Al2 Ga1 Pd6 (P4₂/mnm) / r²SCAN / DOS at EF 0.33 per eV per atom
Ba3 Pb1 S6 U1 (R3̄c) / r²SCAN+rVV10 / shortest U–S distance 2.70 Å / shortest Pb–S distance 3.01 Å / shortest Ba–S distance 3.17 Å
Mg1 O6 Rh1 Sr2 (I4/m) / r²SCAN / single-crystal elastic constant C16 -0.1 GPa
Cu2 Si2 Yb1 (I4/mmm) / r²SCAN / DOS at EF 0.52 per eV per atom
Br4 H1 Ru1 (C2/c) / r²SCAN+rVV10 / average Bader charge of Ru 0.91 e / average Bader charge of H 0.28 e / average Bader charge of Br -0.30 e
double hexagonal close-packed Ce (P63/mmc) / r²SCAN / cell volume per atom 25.8 Å³ per atom; vs expt.: Ce (Fm-3m): volume = 34.37 Å³/atom (diffraction)
Al2 Ca3 P4 (C2/c), (001)-oriented surface, terminated by a half-occupied layer of Ca over Al, from the bulk band edges / r²SCAN / surface electron affinity χ 2.32 eV
Al5 Fe1 (Pmma) / r²SCAN / average Bader charge of Fe -3.99 e / average Bader charge of Al 0.80 e
Cr3 Mg2 S8 V1 (R3̄m) / r²SCAN and HSE06 / largest ωLO among the polar modes 415 cm^-1
Na1 Nd1 O2 (I4₁/amd) / r²SCAN / shear elastic modulus 46.0 GPa / modulus of elasticity 118 GPa / Poisson's ratio σ 0.29 / ρ_calc 5.36 g/cc / bulk modulus under hydrostatic loading 80.8 GPa / A^U 0.97
As1 Cs1 Li1 (C2/m) / r²SCAN+rVV10 / modulus of the lithium nuclear quadrupole coupling e²Qq/h 0.197 MHz / highest-frequency Li NQR line 0.099 MHz / principal EFG component Vzz at the As site 31.2 ×10²¹ V/m² / asymmetry parameter of the electric field gradient at As 0.07 / modulus of the arsenic nuclear quadrupole coupling e²Qq/h 235 MHz / highest-frequency As NQR line 117 MHz
In1 K1 S2 (Pna2₁) / r²SCAN / cell volume per atom 28.6 Å³ per atom; vs expt.: In1 K1 S2 (C2/c): volume = 27.91 Å³/atom (diffraction)
Al2 Cr1 Ir2 Ni1 V2 (P4̄m2) / r²SCAN + SOC / total spin magnetisation (μ₀M_spin) 0.11 T
Rh4 Si4 Zr3 (Immm) / r²SCAN / DOS at EF 0.51 per eV per atom
Pnnm RuP2(101) on Fm-3m NiO(100) / r²SCAN+rVV10 with HSE06 band edges / band offset VBM(RuP₂) − VBM(NiO) 1.31 eV / band offset CBM(RuP₂) − CBM(NiO) -2.28 eV
Ag2 Ge1 Hg1 S2 Se2 (Pmn2₁) / HSE06 / calculated minimum direct band gap 0.83 eV / ρ_calc 5.91 g/cc / ΔE vs. competing phases 13 meV atom⁻¹
Cl1 F6 Rb2 W1 (P1) / r²SCAN+U / ΔE_hull 43 meV atom⁻¹ / ρ_calc 3.77 g/cc
Hf1 N1 Sc1 (P3m1) / r²SCAN / worst-axis ρ0λ 33.0 ×10⁻¹⁶ Ω m² / degree of spin polarization of the current 45 %
La1 Zn4 (I4/mmm) / r²SCAN / N_5d(EF) of La in states/(eV·La atom) 1.77 / N_4f(EF) of La in states/(eV·La atom) 0.11 / N_3d(EF) of Zn in states/(eV·Zn atom) 0.012
Cu3In7 (Im-3m) / r²SCAN (remark: metallic, and in good metals electrons carry most of the heat) / B/G 4.52 / longitudinal sound velocity 3.26 km/s / transverse sound velocity 1.35 km/s / Debye velocity 1.52 km/s / θ_Debye 165 K / minimum lattice thermal conductivity 0.44 W/m·K
HfTiCoSi2 (I-4m2) / PBEsol+DMFT / largest persistent d-electron local moment in the paramagnet 0.444 μB / largest instantaneous d-shell moment m_inst 1.648 μB / quasiparticle mass renormalisation 1.386
Cu1 Rh2 Sr1 (R3m) / r²SCAN / real part of the dielectric constant at a wavelength of 633 nm 4.7 / imaginary part of the relative permittivity at 633 nm 22
Cu5 In1 Ni6 (P2/m) / r²SCAN / cell volume per atom 11.6 Å³ per atom
Ti1 V3 (P4/nmm), (001)-oriented surface, d_slab = 12.5 Å / GGA-PBEsol / surface energy σ 1.52 J/m^2
Cu2 Ge2 Mg2 Y1 (R3̄m) / r²SCAN / unit-cell parameter a 4.217 Å / c lattice constant 24.29 Å / ρ_calc 5.457 g/cc / average distance from each atom to its closest neighbor 2.614 Å / shortest interatomic contact 2.439 Å
lanthanum yttrium oxide (Ibca), Y 3d core electrons, reference: yttrium, in space group 194 / r²SCAN / binding energy with respect to the top of the valence band 154.85 eV / XPS chemical shift -0.95 eV / initial-state term of the binding energy shift ΔEB -3.30 eV / final-state screening contribution to the chemical shift 2.34 eV
Bi1 In1 Mg4 (P4/mmm) / r²SCAN / solar absorptivity of the opaque material 49 % / light transmittance τv of a 10 nm layer 12 % / hyperbolic bandwidth 0.00 eV / mean imaginary part of the interband dielectric function from 800 to 2500 nm 5.1
Ba1 P2 Pd2 (P4/mmm) / r²SCAN / axial strain εa (%) at a volume strain of 1% 0.26 / percentage change in lattice constant c for a volume change of 1% 0.49
Ni1 Ru1 Sc1 Zr1 (F4̄3m) / r²SCAN / cell volume per atom 16.5 Å³ per atom
Al10 Co2 La1 (Cmcm) / r²SCAN / E_f -0.36 eV per atom
P1 Te5 Y6 (C2/m) / r²SCAN+rVV10 / average Bader charge of Y 1.65 e / average Bader charge of P -2.45 e / average Bader charge of Te -1.49 e
LiErSe2 (R-3m) / r²SCAN / mean onsite force constant of the lithium atoms 14 N/m / mean onsite force constant of the erbium atoms 128 N/m / mean onsite force constant of the selenium atoms 95 N/m